{"compound": "BeZnSeTe", "space_group": "R3m, rhombohedral", "system": "[0001] axis strained by +3%, remaining dimensions unchanged", "method": "HSE06@PBE", "computed min. direct gap [eV]": 2.176}
{"compound": "rock-salt muriate of potash", "space_group": "Fm-3m, cubic", "method": "DFT (PBEsol)", "mean atomic volume [Å³ per atom]": 30, "observed": "volume = 31.08 Å³/atom (298 K, diffraction)"}
{"compound": "Ba2Mn2O5", "space_group": "I4/mmm", "method": "r²SCAN+U", "formation enthalpy [eV per atom]": -2.5}
{"compound": "NiCoF6", "space_group": "C2/c, monoclinic", "method": "r²SCAN+U", "magnetic moment [μB per atom]": 0.4}
{"compound": "ScInSe3", "space_group": "P3m1", "system": "sheet, 3 layers", "method": "PET-OMat-S+D3(BJ) (machine-learned potential)", "cleavage energy [J m⁻²]": 0.5}
{"compound": "ZnAl4TcS8", "space_group": "Pmn21", "method": "r²SCAN+rVV10", "formation enthalpy [eV per atom]": -1.1}
{"compound": "TiMo2AlC2", "space_group": "P6_3/mmc, hexagonal", "method": "DFT (r2SCAN)", "calculated density [g/cm3]": 6.67, "energy above the convex hull of competing phases [meV per atom]": 5, "crystal binding energy relative to isolated atoms [eV per atom]": 6.31, "DOS at the Fermi level [per eV per atom]": 0.48}
{"compound": "In4TeSeS2", "space_group": "Cm", "method": "PET-MAD-S 1.6+D3(BJ) (machine-learned potential)", "remark": "without LO-TO splitting", "maximum zone-center phonon frequency (no LO-TO splitting) [cm-1]": 295}
{"compound": "β-MgPd3", "space_group": "Pm-3m, cubic", "method": "DFT (PBE)", "density of electronic states g(E) within roughly 0.2 eV on either side of the Fermi level [states/eV per atom]": 0.976, "Fermi-surface average of v_F [10⁵ m/s]": 3.050}
{"compound": "Zn3STe2", "space_group": "I-4m2, tetragonal", "method": "DFT (LDA)", "electron band mass [m₀]": 0.09}
{"compound": "CdTiO3 (cadmium metatitanate)", "space_group": "P-31c, trigonal", "method": "DFT (r2SCAN)", "computed minimum direct band gap [eV]": 3.26, "observed": "CdTiO3 (Pnma): band gap = 2.8 eV (powder, diffuse reflectance)"}
{"compound": "NaVO3 (sodium vanadium trioxide)", "space_group": "R-3, rhombohedral", "method": "DFT (r2SCAN)", "magnetic moment [μB per atom]": 0.0}
{"compound": "NaPd3O4", "space_group": "Pm-3n, cubic", "method": "DFT (PBE)", "calculated density [g/cm3]": 7.18, "energy above the convex hull of competing phases [meV per atom]": -51, "crystal binding energy relative to isolated atoms [eV per atom]": 3.83, "DOS at the Fermi level [per eV per atom]": 0.47}
{"compound": "Ni3Sn2Sb2", "space_group": "C2/m, monoclinic", "method": "PET-OMat-S (machine-learned potential)", "remark": "without LO-TO splitting", "maximum zone-center phonon frequency (no LO-TO splitting) [cm-1]": 234}
{"compound": "Th2SeS3", "space_group": "Pmc2_1, orthorhombic", "system": "species: S, start: crystal", "method": "DFT (r2SCAN)", "first-step mass loss due to S release [%]": 1.5}
{"compound": "Co2SbTe", "space_group": "P-6m2, hexagonal", "method": "DFT (r2SCAN)", "mean atomic volume [Å³ per atom]": 18}